Simulation summary

We ran PET-OMat, Reuss's bound at 300 K, on a structure that the potential relaxed and DFT didn't on mullite-type BiMn2O5 and found that its B0 is 114 GPa. Measurements on it find a bulk modulus of 138 GPa (synchrotron powder XRD in diamond anvil cell). We ran r2SCAN+rVV10 on C14H26N2O12Zn in P-1 and found that its B0 is 21 GPa. We ran r2SCAN meta-GGA on Cs2MoCl6 in I4/mmm and found that its B0 is 12 GPa. We ran r2SCAN+U on BiV2O6 in #2 and found that its B0 is 125 GPa. We ran r2SCAN meta-GGA on Sr2Mg6Zn in C2/m and found that its B0 is 30 GPa. We ran r2SCAN+rVV10 on NH4RbCd2F6 in #31 and found that its B0 is 67 GPa. When Hf5Ru4Zn in #123 is calculated with r2SCAN meta-GGA, the B0 is 186 GPa. When ScZr4In in Cmmm is calculated with r2SCAN meta-GGA, the B0 is 83 GPa. We ran r2SCAN+rVV10 on Ta2PtSe2S4 in #12 and found that its B0 is 46 GPa. We ran r2SCAN meta-GGA on TiTa3Mn4 in #123 and found that its B0 is 226 GPa. We ran r2SCAN+rVV10 on C26H26Cd2N4O10 in #2 and found that its B0 is 17 GPa. We ran r2SCAN0 on rock-salt KBr in #225 and found that its B0 is 16 GPa. In the lab, KBr (Fm-3m) shows a bulk modulus of 14.8 GPa (NaCl structure, 298 K, adiabatic).